## K3LiGeO4 (space group C2)
r2SCAN meta-GGA results
magnetization M: 0.00 μB per atom

## Zn2VN3 (space group Cmc21)
r2SCAN+D4 results
calculated bandgap: 1.47 eV
lab value: Zn2VN3 (alloy, P63mc): band gap = 2.15 eV (film, optical transmittance edge)

## Rb4IBr3 (space group Pm-3m)
optB88-vdW results
hole eff. mass (directional harmonic avg.): 1.230 mₑ
Hill-averaged shear modulus GH: 7.09 GPa
aggregate Young's modulus Y (VRH): 18.24 GPa
maximum phonon frequency at Γ (simulation cell): 114.2 cm-1
energy relative to the composition-weighted average of RbI and RbBr in their Fm-3m forms: 15.09 meV per atom
νH: 0.286

## Li2ZnSe2 (space group P3m1)
at 0 K, r2SCAN results
maximum clamped Pockels coefficient r^S: 4.29 pm/V
clamped (n³r)_max: 51.7 pm/V
maximum clamped EO figure of merit n³r/εr (εr in the field direction): 4.06 pm/V

## NaLaAs2 (space group P2_1/m)
HSE06 hybrid DFT results
volume: 24.5 Å³ per atom

## Sn2C3Si3 (space group Cm), +1.5% uniaxial strain along [001]
r2SCAN meta-GGA results
volume: 15.4 Å³ per atom

## HS2O4Cl3 (space group P-1)
r2SCAN+D4 results
formation energy per atom: -0.81 eV per atom

## HfSeS (space group P3m1)
r2SCAN meta-GGA results
formation energy per atom: -1.68 eV per atom

## Mn2VO6 (space group P4_2/mnm), transition: Curie
r2SCAN+U fit to orders, mean field results
Curie temperature TC in the mean-field approximation (energy-mapping method): 279 K

## BaHgO2 (space group R-3m), (01-12) surface
r2SCAN+rVV10 results
surface formation energy: 0.39 J/m2

## stannite Ag2CdGeSe4
r2SCAN+rVV10 results
magnetization M: 0.00 μB per atom

## Ti3Pt (space group Pm-3n)
PET-OMAD-S (machine-learned potential) results
remark: without LO-TO splitting
ω_max(Γ): 312 cm-1

## cubic LaH3
HSE06 hybrid DFT results
calculated bandgap: 0.26 eV
lab value: optical gap = 1.87 eV

## Ba2Si2O5Cl2 (space group R32)
HSE06 hybrid DFT results
calculated direct band gap: 6.43 eV

## SnCuO2 (space group P4mm)
DFT-LDA results
formation energy per atom: -0.92 eV per atom

## Ba3TiTc2O9 (space group Amm2)
r2SCAN meta-GGA results
maximum local magnetic moment: 1.49 Bohr magnetons
magnetization: 0.00 T
energetic preference for ferromagnetism over the lowest-lying alternative ordering: -399 meV per magnetic atom

## CaZn2Sb2 (space group P-3m1), +1% biaxial strain in the (0001) plane
r2SCAN meta-GGA results
elastic strain energy: 1.787 meV per atom
average in-plane normal stress (+ tensile, − compressive): 1.069 GPa

## Zr6PtCd (space group Pm-3)
r2SCAN meta-GGA results
calculated density: 8.42 g/cc
formation energy ΔEcp relative to the most competing phases: 28 meV per atom
cohesion energy: 5.44 eV per atom
total density of states (TDOS) at EF: 1.18 per eV per atom

## YTi3Fe6Co2 (space group P3m1), double counting: fixed, kelvin: 600
PBEsol+DMFT at 600 K with a fixed double counting results
DMFT magnetic-ion character of the band-edge states (lesser of the two edge values, 0 if there is no gap or a broad band defines it): 0.0 %

## LuAgSn2 (space group P4/mmm)
r2SCAN meta-GGA results
bulk modulus B: 73 GPa

## AuCuIn (space group F-43m)
DFT (PBE) results
lowest ω_opt(Γ) (< 0 if imaginary): 122.5 cm-1

## Co4I3Br9 (space group R32)
r2SCAN+rVV10 results
formation energy per atom: -0.37 eV per atom

## Ti3NbN4 (space group Pm-3m)
DFT (PBE) results
remark: without LO-TO splitting
ω_max(Γ): 553 cm-1

## cubic Na2S
DFT (PBEsol) results
νH: 0.245
longitudinal acoustic velocity (polycrystalline average): 5.354 km s⁻¹
speed of sound (shear waves, polycrystal): 3.111 km s⁻¹
ΘD (elastic): 362.2 K

## RbBe2AlF8 (space group P-3)
r2SCAN0 results
formation energy per atom: -3.68 eV per atom

## Rb2AlHF4 (space group P4/mmm)
r2SCAN meta-GGA results
calculated density: 3.22 g/cc
formation energy ΔEcp relative to the most competing phases: 21 meV per atom
cohesion energy: 4.23 eV per atom

## LiCa2In (space group Fm-3m)
the RPA on formation and cohesion (on PBEsol's orbitals) results
remark: from fcc In
formation energy from exact exchange plus RPA correlation (EXX+RPA): -0.31 eV per atom

## RhPb2 (space group I4/mcm)
r2SCAN+rVV10 results
volume: 21.9 Å³ per atom
lab value: volume = 21.64 Å³/atom (diffraction)

## AuSb2 (space group Pa-3)
r2SCAN+D4 results
density of states N(E) averaged over approximately EF ± 0.4 eV: 0.403 states/eV per atom

## Ti3Se4 (space group P6_3/m)
r2SCAN meta-GGA results
volume: 21.7 Å³ per atom

## CsYMgF6 (space group Imma)
HSE06 hybrid DFT results
calculated bandgap: 8.13 eV

## Ru2FeAl (space group Fm-3m)
r2SCAN+rVV10 results
maximum local magnetic moment: 3.10 Bohr magnetons
magnetization: 0.00 T
Fermi-level spin polarization magnitude: 0.0 %
energetic preference for ferromagnetism over the lowest-lying alternative ordering: -51 meV per magnetic atom